First-principles data

[PBEsol+DMFT at 600 K with a fixed double counting] CaFeNiAs2 (space group I-4m2), double counting: fixed, kelvin: 600: minimum of the magnetic-ion character at the VBM and at the CBM (DMFT, 0 if gapless or if the gap is set by a wide band) = 0.0 %
[GGA-PBE] LiMnO2 (space group Pmmn): mass density = 4.14 g/cc, decomposition energy ΔEd (compound minus competing phases) = -14 meV per atom, atomization energy per atom = 4.80 eV atom⁻¹; vs experimental value: density = 4.2 g/cm³ (orthorhombic)
[r2SCAN+U] Tl2ZnNiF6 (space group P4/mmm): mass density = 7.77 g/cc, decomposition energy ΔEd (compound minus competing phases) = 1 meV per atom
[r2SCAN meta-GGA] NbZnAl2 (space group I4/mmm): formation enthalpy = -0.4 eV atom⁻¹
[HSE06+D3(BJ)] hexagonal Na3Bi (space group P63/mmc): computed E_gap = 0.2 eV; vs experimental value: Na3Bi (P63/mmc): band gap = 0.3 eV (film, 2 layers, 5 K, scanning tunnelling spectroscopy)
[r2SCAN meta-GGA] Lu2MnO4 (space group Fd-3m): magnetic moment per atom = 0.0 Bohr magnetons per atom
[SCAN] MgHg3S4 (space group Amm2): hole effective mass (harmonic mean over directions) = 0.156 m₀
[r2SCAN meta-GGA] LiPdCdIn (space group F-43m): formation enthalpy = -0.5 eV atom⁻¹
[a Pourbaix diagram (r2SCAN+U, with tabulated energies of ions and oxides)] MnHfO4 (space group P2/c): maximum percentage of non-O, non-H atoms lost to dissolution or gas evolution at pH 0 from 1.23 to 1.8 V = 100 %, volume of O-bearing solid corrosion products normalised to the parent volume where the parent is least stable in the 1.23 to 1.8 V window at pH 0 = 0.0, max. ΔG_pbx (pH 0, 1.23 to 1.8 V) = 0.17 eV atom⁻¹
[revTPSS] SrSi (space group Cmcm): DOS near EF (about ±0.2 eV) = 0.394 states/eV per atom
[r2SCAN meta-GGA] NaNb3O8 (space group Cm): dh = 21.3 pC/N, maximum shear piezoelectric coefficient = 50.5 pC/N, k²_max (thickness-shear mode) = 40.2 %
[PET-OMat-S (machine-learned potential)] wurtzite ZnS (space group P6_3mc): frequency of the lowest Γ-point optical mode (negative values denote imaginary frequencies) = 75.12 cm⁻¹
[anisotropic Eliashberg theory in PBEsol] LuPtAu (space group I4mm): Tc obtained by solving the anisotropic Eliashberg equations = 0.0 K
[GGA-PBE] HfTiSi (space group P-62m): mass density = 8.15 g/cc, atomization energy per atom = 6.17 eV atom⁻¹, D(EF) = 0.47 per eV per atom
[r2SCAN meta-GGA] Rb2HgSnSe4 (space group I-42m) (remark: without LO-TO splitting): top zone-centre optical mode = 237 cm⁻¹
[a model fitted to full electron-phonon transport (PBEsol, on bands fitted to HSE06's)] LiSmS2 (space group R-3m), carriers: both: highest direction-averaged electron power factor (PF), modelled by a fit to full matrix elements = 10 μW/(cm K²), p-type PF_max (averaged over directions, model fitted to full electron-phonon matrix elements) = 3.8 μW/(cm K²)
[GGA-PBEsol] KNb3O7 (space group Pmmm), wavelength: 633, thickness: 200: CIELAB a* = 17, CIE 1976 colour parameter b* = 41, chroma C* = 44, flat-surface absorptance averaged over the solar spectrum = 48 %, width of the photon-energy interval showing hyperbolic behaviour = 0.63 eV
[r2SCAN+rVV10] KB2PO6 (space group Cc): computed lowest direct bandgap = 6.25 eV
[r2SCAN meta-GGA] La2MgPtO6 (space group P21/c): magnetic moment per atom = 0.0 Bohr magnetons per atom
[GGA-PBE] antifluorite Li2S (space group Fm-3m) (remark: without LO-TO splitting): top zone-centre optical mode = 372 cm⁻¹; vs experimental value: highest zone-centre phonon = 373 cm⁻¹ (powder, Raman spectroscopy)
[the study of a defect in HSE06 (on r2SCAN's structures)] LaTh3N5 (space group P3m1), hydrogen interstitial defect: HSE06 donor ionization energy = 1.02 eV, HSE06 acceptor ionisation energy of the defect, measured from the top of the valence band = 0.89 eV, HSE06 depth of the defect's deepest level from the nearer band edge = 0.89 eV
[GGA-PBEsol] fluorite-type ScH2 (space group Fm-3m): mean atomic volume = 9 A^3/atom; vs experimental value: volume = 9.12 Å³/atom (diffraction)
[r2SCAN meta-GGA] InPd (space group Pm-3m): DOS near EF (about ±0.2 eV) = 0.314 states/eV per atom, average Fermi velocity = 11.54 10⁵ m/s, direction-averaged Drude plasma frequency = 7.994 eV, ⟨ρλ⟩ (orientational average) = 9.101 10⁻¹⁶ Ω m²
[PBEsol on HSE06 bands+SOC] zinc-blende ZnSe, -0.8% axial strain in the [001] direction: electron mobility averaged over all directions at 300 K = 796.9 cm²/Vs, longitudinal electron mobility (parallel to stress, 300 K) = 793.2 cm²/Vs, average electron mobility perpendicular to the stress at 300 K = 798.8 cm²/Vs, p-type carrier mobility at 300 K (orientational average) = 79.40 cm²/Vs, 300 K mobility of holes in the loading direction = 86.54 cm²/Vs, average hole mobility perpendicular to the stress at 300 K = 75.82 cm²/Vs; vs experimental value: ZnSe (F-43m): hole mobility = 28 cm²/(V s) (300 K, undoped); unstrained ZnSe (F-43m): electron mobility = 600 cm²/(V s) (295 K)
[r2SCAN meta-GGA] Ag5Fe3Al2S10 (space group Pm): highest magnetic moment on any atom = 3.45 μ_B, μ0M = 0.00 T, lowest energy among non-FM spin configurations, referenced to FM = -380 meV per magnetic atom
[r2SCAN+U] NaLaVO4 (space group P2_1/c) (remark: the magnetic order is undecided): magnetic moment per atom = 0.1 Bohr magnetons per atom
[r2SCAN with independent particles and G0W0's gap, where absorption reaches 1 per μm] Li3LaSbP (space group P2/m) (remark: by direct transitions alone, 0.43 eV above the indirect gap): absorption onset (α = 1 μm⁻¹) = 0.99 eV
[GGA-PBEsol] α-MgH2 (space group P4_2/mnm), +1% uniaxial deformation along [110], cell otherwise fixed (remark: doubtful): uniaxial stress (tension positive) = 1.004 GPa
[GGA-PBEsol] epsilon-TaN (space group P-62m), 3 GPa: ρ(300 K) = 10 micro-ohm cm; vs experimental value: TaN (ε, P-62m) at ambient pressure: resistivity = 128 μΩ cm
[HSE06, on the structure from r2SCAN+rVV10] K2TiS3 (space group C2/c): high-frequency dielectric constant (HSE06) = 4.49
[PBE0@PBE] PbF2 (space group Fm-3m), at 10 GPa: computed smallest valence-to-conduction band gap at the same k-point = 6.447 eV; vs experimental value: PbF2 (CaF2 type, Fm-3m) at ambient pressure: band gap = 5.0 eV (approximate)
[HSE06 hybrid DFT] KSi (space group P-43n): computed E_gap = 1.8 eV